Simulation summary

r2SCAN predicts that Cu1 O5 Ti2 (C2/c, No. 15) has a calculated lowest direct bandgap of 1.08 eV.
HSE06 predicts that Ge6 La3 N11 (P4bm, No. 100) has a calculated lowest direct bandgap of 4.28 eV and a calculated band gap with SOC of 4.25 eV.
HSE06 predicts that Ba3 Fe1 O4 (R-3c, No. 167) has a calculated lowest direct bandgap of 3.33 eV.
HSE06 gives Br6 Cs2 Rb1 Y1 (Fm-3m, No. 225) a calculated lowest direct bandgap of 5.45 eV.
r2SCAN predicts that Cd2 Cu1 O8 P2 (P-1, No. 2) has a calculated lowest direct bandgap of 1.89 eV.
HSE06, corrected for spin-orbit coupling predicts that Bi1 Cd1 Cl1 O2 (P2_1/m, No. 11) has a calculated lowest direct bandgap of 4.19 eV.
r2SCAN predicts that Cd1 Mg3 S4 (P-43m, No. 215) has a calculated lowest direct bandgap of 3.29 eV.
HSE06 gives Bi3 O8 Re1 (Ia-3, No. 206) a calculated lowest direct bandgap of 2.17 eV, a calculated band gap with SOC of 2.00 eV, a ρ of 9.17 g/cm³ and an energy above the convex hull of competing phases of 130 meV atom⁻¹.
r2SCAN gives M'-type europium orthotantalate a calculated lowest direct bandgap of 0.84 eV and a calculated band gap with SOC of 0.51 eV.
r2SCAN+D4 predicts that Ga1 Sb1 Te1 (Pbam, No. 55) has a calculated lowest direct bandgap of 1.31 eV.
r2SCAN gives lanthanum zirconate (C2/m, No. 12) a calculated lowest direct bandgap of 4.69 eV.
HSE06 predicts that Ag1 Cd1 Cl4 Rb1 (P2_1/m, No. 11) has a calculated lowest direct bandgap of 3.81 eV and a calculated band gap with SOC of 3.76 eV.
HSE06 predicts that C4H12AgCsN2O8S4 (C2/c, No. 15) has a calculated lowest direct bandgap of 6.00 eV and a calculated band gap with SOC of 5.89 eV.
HSE06 predicts that As2 Ba2 Mg1 (Ibam, No. 72) has a calculated lowest direct bandgap of 1.24 eV and a calculated band gap with SOC of 1.24 eV.
r2SCAN+rVV10 predicts that LaHI2 (R3m) has a calculated lowest direct bandgap of 3.41 eV and a calculated band gap with SOC of 3.22 eV.
vdW-DF3-opt2 gives La3 Lu1 Se6 (Pnnm, No. 58) a calculated lowest direct bandgap of 0.33 eV. When it is measured, the band gap is 1.26 eV (powder, diffuse reflectance).
HSE06 gives trithallium lead pentabromide (P4_1, No. 76) a calculated lowest direct bandgap of 3.50 eV, a calculated band gap with SOC of 2.91 eV and a calculated smallest direct gap including spin–orbit coupling (SOC) of 2.91 eV.
r2SCAN predicts that Al2 Cu2 Se3 Te1 (C2, No. 5) has a calculated lowest direct bandgap of 1.38 eV and a calculated band gap with SOC of 1.34 eV.
HSE06 predicts that Mn2O3F (Amm2) has a calculated lowest direct bandgap of 2.33 eV.
HSE06 predicts that Bi4 Ge1 S7 (Cm, No. 8) has a calculated lowest direct bandgap of 1.31 eV, a calculated band gap with SOC of 0.57 eV and a calculated smallest direct gap including spin–orbit coupling (SOC) of 0.66 eV.
HSE06 gives Ca3 O7 Ti2 (Cmcm, No. 63) a calculated lowest direct bandgap of 3.81 eV and a calculated band gap with SOC of 3.80 eV. Measurements on Ca3 O7 Ti2 (Cmc21) find a band gap of 3.94 eV (single crystal, 300 K, optical absorption).
HSE06 gives Br1 I3 Zn2 (Pmm2, No. 25) a calculated lowest direct bandgap of 3.32 eV, a calculated band gap with SOC of 3.04 eV and a calculated smallest direct gap including spin–orbit coupling (SOC) of 3.04 eV.
HSE06 predicts that C12H20F2GeN2O2 (C2/c, No. 15) has a calculated lowest direct bandgap of 6.22 eV and a calculated band gap with SOC of 6.21 eV.
HSE06 predicts that Ir1 Se4 W1 (Cm, No. 8) has a calculated lowest direct bandgap of 1.29 eV.
HSE06 predicts that SrScO(BO3) (Pnma) has a calculated lowest direct bandgap of 5.94 eV.
HSE06 predicts that CaGeSe2 (Pm) has a calculated lowest direct bandgap of 1.14 eV and a calculated band gap with SOC of 1.05 eV.
HSE06 predicts that Ca2PbVCl8 (P2/m) has a calculated lowest direct bandgap of 3.70 eV and a calculated band gap with SOC of 3.13 eV.
HSE06 predicts that As1 B2 O6 Rb1 (Pna2_1, No. 33) has a calculated lowest direct bandgap of 6.60 eV and a calculated band gap with SOC of 6.47 eV.
HSE06 predicts that ZnGaAlSe4 (I-4) has a calculated lowest direct bandgap of 2.80 eV.
HSE06 gives ScRhTe (F-43m) a calculated lowest direct bandgap of 0.99 eV and a calculated band gap with SOC of 0.91 eV.
HSE06 predicts that Au3 P6 Si3 Sn2 (I-43m, No. 217) has a calculated lowest direct bandgap of 0.32 eV.
r2SCAN+rVV10 predicts that C11H14BrNO3 (P21) has a calculated lowest direct bandgap of 4.72 eV.